Calculated properties

V₃B₂ in P4/mbm, tetragonal was studied in DFT (r2SCAN), where its root-mean-square displacement of vanadium along the c axis at 298 K equals 0.047 Å, its root mean square atomic displacement (V, ⊥ c, 298 K) equals 0.047 Å, its root-mean-square displacement of boron along the c axis at 298 K equals 0.062 Å and its root mean square atomic displacement (B, ⊥ c, 298 K) equals 0.059 Å.
Within hybrid DFT (HSE06), GdCu₂ScO₂Se₂ in P4mm, tetragonal is found to have a calculated smallest direct band-gap energy E_g,dir of 2.11 eV.
C₁₂H₁₂CdN₁₂ in P-1, triclinic was studied in r2SCAN+rVV10, where its elastic modulus c24 equals -1.5 GPa, its elastic modulus c25 equals -2.5 GPa, its elastic modulus c26 equals -11.9 GPa, its elastic modulus c34 equals -1.5 GPa, its elastic modulus c35 equals -9.5 GPa and its elastic modulus c36 equals -7.4 GPa.
Mg3Cu4P4 in Immm was studied in DFT (r2SCAN), where its electronic DOS at the Fermi energy equals 0.21 per eV per atom.
CaIr4Zn8 in I4/mmm was studied in DFT (r2SCAN), where its real part of the relative permittivity at 633 nm equals -3.9 and its Im(ε) at 633 nm equals 7.7.
omega-zirconium in P6/mmm, hexagonal was studied in DFT (r2SCAN), where its volume equals 23.1 Å3/atom. In the lab, Zr (Im-3m) shows a volume of 23.72 Å³/atom (diffraction).
the PbPt₂S₃(101) surface in P4₁2₁2, tetragonal was studied in DFT (r2SCAN), where its surface energy γ equals 0.72 J m-2.
Al_Si in olivine-type Mg₂SiSe₄ (in the growth that favours it most) was studied in r2SCAN with HSE06 band edges (remark: further charges may be stable), where its formation energy with the Fermi level at midgap equals -0.19 eV.